DFT results

We ran r2SCAN on Na4Sc3NpSe8 [R-3m] and found that its DOS effective mass m_d* of the conduction band is 1.4 m_e, its effective conduction band density of states (300 K) is 4.3e+19 cm⁻³, its separation between the lowest conduction band and the next one of the same spin is 0.00 eV, its hole effective mass is 1.6 m_e, its hole DOS effective mass is 5.0 m_e and its effective density of states in the valence band at 300 K is 2.8e+20 cm⁻³. We ran r2SCAN on Ba2In15Bi2 [R-3m] and found that its real permittivity ε′ at 633 nm is -23 and its optical dielectric constant (imaginary part, 633 nm) is 25. When Cu3Sb2 [Ibam] is calculated with r2SCAN, the imaginary part of the interband dielectric function at 0.5 eV is 95, the imaginary part of the interband dielectric function at 0.75 eV is 44, the imaginary part of the interband dielectric function at 1 eV is 27, the imaginary part of the interband dielectric function at 1.25 eV is 23, the imaginary part of the interband dielectric function at 1.5 eV is 18 and the imaginary part of the interband dielectric function at 2 eV is 14. We ran r2SCAN+U+rVV10 on SrMn2Cl6 [P-31m] and found that its V_zz at the Sr nucleus is -0.75 ×10²¹ V/m², its (V_xx − V_yy)/V_zz at the Sr site is 0.00, its Sr quadrupolar coupling constant C_Q (absolute value) is 5.53 MHz, its highest-frequency Sr NQR line is 0.922 MHz, its V_zz at the Mn nucleus is 0.116 ×10²¹ V/m² and its (V_xx − V_yy)/V_zz at the Mn site is 0.00. When C4H4Br2O2 [Pbca] is calculated with r2SCAN+rVV10, the energy above hull (E_hull) is 279 meV atom⁻¹, the cohesive energy of the solid is 4.37 eV atom⁻¹ and the crystallographic density D_x is 2.64 g/cm^3. We ran GFN1-xTB (tight binding) on B6NP5 [Pmm2] (-1.5% biaxial strain in the (001) plane) (remark: doubtful) and found that its effective mass of electrons is 0.61 m_e. When Na [Im-3m] is calculated with PBEsol, the volume per atom is 36.3 Å³ per atom. Experiment gives it a volume of 37.98 Å³/atom (78 K, diffraction). When BaGaAlSe4 [P4/nbm] is calculated with r2SCAN+rVV10, the Al–Se nearest-neighbor distance is 2.40 angstrom, the Ga–Se nearest-neighbor distance is 2.42 angstrom and the Ba–Se nearest-neighbor distance is 3.38 angstrom. When Pb3O4 [Pbam] is calculated with r2SCAN, the effective longitudinal optical phonon frequency is 42 meV. When CsHgSiTe3 [C2/m] is calculated with r2SCAN+rVV10, the average Bader charge of Cs is 0.78 e, the average Bader charge of Hg is 0.14 e, the average Bader charge of Si is 0.75 e and the average Bader charge of Te is -0.56 e. When La2Pt12Ga7 [P-6] is calculated with r2SCAN, the N(E_F) with SOC is 0.38 per eV per atom. We ran r2SCAN+rVV10 on Sc2Cl3 [C2/m] and found that its occupation n_3d per Sc atom is 1.7, its occupied Sc 3d band centre relative to the VBM is -2.23 eV, its occupation n_3p per Cl atom is 5.4 and its occupied Cl 3p band centre relative to the VBM is -5.50 eV. When the Se_Zn defect in CdZnSe2 [P3m1] (growth conditions giving the lowest defect formation energy) is calculated with r2SCAN+rVV10 with HSE06 band edges (remark: further charges may be stable), the formation energy at the VBM for charge state +2 is 1.14 eV, the formation energy at the VBM for charge state +1 is 1.05 eV, the formation energy at the VBM for charge state 0 is 1.28 eV, the formation energy at the VBM for charge state -1 is 2.74 eV and the formation energy at the VBM for charge state -2 is 4.09 eV. When C13H15N3O2 [P2_1/m] is calculated with r2SCAN+rVV10, the b-axis hole mass m_h,b is 12 m_e and the effective mass of holes at 5° to the a-axis is 23 m_e. We ran r2SCAN+D3(BJ) on ZrSnS2Se2 [P3m1] (+2.4% isotropic strain within the (0001) plane) and found that its effective mass of electrons is 0.48 m_e. We ran PBEsol on YIrAl [Pnma] and found that its total magnetic moment per atom is 0.00 μ_B/atom. We ran r2SCAN on LaCrAl4 [Pmma] and found that its ρλ along the worst axis is 38.5 ×10⁻¹⁶ Ω m² and its degree of spin polarization of the current is -11 %. When MgRhAuIn [P4mm] is calculated with r2SCAN, the wavelength of the dip in reflectivity is 430 nm and the minimum reflectance of the dip is 40 %. We ran PBEsol on Ag2GeSTe2 [Cmc2_1] and found that its volume per atom is 27.0 Å³ per atom. We ran r2SCAN on NbO2F [Cc] and found that its energy above hull (E_hull) is 37 meV atom⁻¹, its cohesive energy of the solid is 6.31 eV atom⁻¹ and its crystallographic density D_x is 4.03 g/cm^3. Experiment gives NbO2F (Pm-3m) a density of 4 g/cm³. We ran HSE06 on Sc substituting for Zr in ZrRhGa [P-62m] (11.1% Sc) (remark: doubtful: the cells may differ in a second way, such as a distortion that only some of them made, so their differences needn't come from the stated change) and found that its electronic density of states near the Fermi level (within about 0.4 eV) is 0.437 states/eV per atom. We ran G₀W₀@r2SCAN, plus r2SCAN's shift by spin-orbit coupling on Cs2Hg3I8 [Cm] (geometry optimized at the r²SCAN+rVV10 level) and found that its calculated minimum vertical gap between the valence and conduction bands is 3.04 eV. We ran r2SCAN+U on CoPdRh2O6 [Cmmm] and found that its saturation magnetization is 0.14 T and its spin polarization at the Fermi level is 81 %. When Ba2Sr2Au3 [I2_13] is calculated with r2SCAN, the Sr quadrupolar coupling constant C_Q (absolute value) is 5.57 MHz and the highest-frequency Sr NQR line is 0.928 MHz. When LaRu2Ga5 [Immm] is calculated with r2SCAN, the average Bader volume per La atom is 23.0 Å³, the average Bader volume per Ru atom is 20.5 Å³ and the average Bader volume per Ga atom is 16.5 Å³. We ran r2SCAN on CaLaCu2Ga2 [P-3m1] and found that its ρλ along the worst axis is 17.8 ×10⁻¹⁶ Ω m². When electrons in Rb2AgNbS4 [Fddd] is calculated with HSE06+SOC, the maximum power factor divided by relaxation time at 300 K is 14 ×10¹⁰ W/(m K² s), the maximum power factor divided by relaxation time at 600 K is 17 ×10¹⁰ W/(m K² s) and the maximum power factor divided by relaxation time at 900 K is 17 ×10¹⁰ W/(m K² s). When MgHg2Se2S [Cmc2_1] is calculated with r2SCAN, the crystallographic density D_x is 6.28 g/cm^3, the signed distance to the hull of all other phases (positive above) is 64 meV atom⁻¹ and the cohesive energy of the solid is 2.44 eV atom⁻¹. When Cs2Ba2(CO3)3 [I2_13] is calculated with r2SCAN, the main Raman peak position is 1071 cm^-1, the area % of the strongest Raman peak is 16, the Raman efficiency (strongest line) is 26 ×10⁻⁹ per cm per sr, the total Raman scattering efficiency is 170 ×10⁻⁹ per cm per sr and the average high-frequency dielectric constant ε_∞ is 2.65. We ran r2SCAN on the Li_Zn defect (site 1 of 2) in Cu13Zn3 [P-6m2] (1 in every 9 substituted) and found that its electronic density of states near the Fermi level (within about 0.4 eV) is 0.276 states/eV per atom. When Sc2Co5InSi2 [P4/mbm] is calculated with r2SCAN, the In quadrupolar coupling constant C_Q (absolute value) is 90.5 MHz, the highest-frequency In NQR line is 14.9 MHz, the V_zz at the Si nucleus is 0.83 ×10²¹ V/m² and the (V_xx − V_yy)/V_zz at the Si site is 0.50. When ZnGaAlTe4 [I-4] (at T = 600 K) is calculated with r2SCAN+rVV10, the size of cubic forces relative to harmonic forces in per cent for classical thermal motion is 26, the percentage share of four-phonon interactions in the scattering of heat-conducting phonons is 14 and the 100 × κ_C/(κ_P + κ_C) is 2.